Simulation summary

Calculations on triclinic Br8Ge2PuTl in No. 2 with r2SCAN+rVV10 yield a calculated minimum direct energy gap of 1.06 eV and a calculated fundamental gap including spin–orbit effects of 0.92 eV.
Calculations on monoclinic As6Ce2PuSr3 in No. 12 with r2SCAN+rVV10 yield a calculated minimum direct energy gap of 0.39 eV and a calculated fundamental gap including spin–orbit effects of 0.32 eV.
Calculations on trigonal CdNp2O9Rb3 in No. 164 with HSE06 yield a calculated minimum direct energy gap of 2.60 eV.
With r2SCAN+U+rVV10, we obtain for cubic Cl6Cs2MnPb in No. 225 a calculated minimum direct energy gap of 3.55 eV and a calculated fundamental gap including spin–orbit effects of 3.00 eV.
With HSE06, we obtain for 3R-zirconium dichloride in No. 160 a calculated minimum direct energy gap of 2.04 eV and a calculated fundamental gap including spin–orbit effects of 1.35 eV.
Calculations on Ag2ZnPdF6 in P21/c with r²SCAN yield a calculated minimum direct energy gap of 1.59 eV.
With HSE06, we obtain for trigonal Cl6KPuV in No. 163 a calculated minimum direct energy gap of 2.75 eV.
Calculations on chalcopyrite ZGP in No. 122 with HSE06 yield a calculated minimum direct energy gap of 2.02 eV and a calculated fundamental gap including spin–orbit effects of 1.86 eV. Measurements on it find a smallest direct gap of 2.37 eV (chalcopyrite, 298 K) and a band gap of 2.2 eV (chalcopyrite, 298 K).
Calculations on MgS in Pmmn with HSE06 yield a calculated minimum direct energy gap of 4.44 eV and a calculated fundamental gap including spin–orbit effects of 4.43 eV.
With HSE06, we obtain for zinc-blende calcium sulphide a calculated minimum direct energy gap of 4.75 eV, a ρ_calc of 1.93 g/cc and an E_hull (compound itself excluded from the hull) of 286 meV atom⁻¹. Experimentally, CaS (NaCl type, Fm-3m) has a smallest direct gap of 5.34 eV (single crystal, 2 K, direct gap at X point). Experimentally, CaS (cubic, Fm-3m) has a density of 2.61 g/cm³ (theoretical density).
Calculations on fergusonite holmium niobate with HSE06 (remark: 4f levels left out) yield a calculated minimum direct energy gap of 5.39 eV. In experiments on it, the band gap is 4.93 eV (monoclinic fergusonite, powder, UV-vis diffuse reflectance).
With HSE06, we obtain for orthorhombic BaF5Zn in No. 71 a calculated minimum direct energy gap of 1.21 eV.
With HSE06, we obtain for rhombohedral Gd3InO6 in No. 148 a calculated minimum direct energy gap of 5.20 eV.
Calculations on tetragonal AgCsMgTe2 in No. 119 with HSE06 yield a calculated minimum direct energy gap of 2.56 eV, a calculated fundamental gap including spin–orbit effects of 2.32 eV and a calculated minimum direct band gap with spin-orbit coupling of 2.32 eV.
With HSE06, we obtain for orthorhombic stannous oxide (SnO) in No. 29 a calculated minimum direct energy gap of 2.77 eV. Experiment gives SnO (P4/nmm) a smallest direct gap of 2.27 eV.
With HSE06, we obtain for monoclinic C6H4S4 in No. 14 a calculated minimum direct energy gap of 2.16 eV and a calculated fundamental gap including spin–orbit effects of 2.16 eV.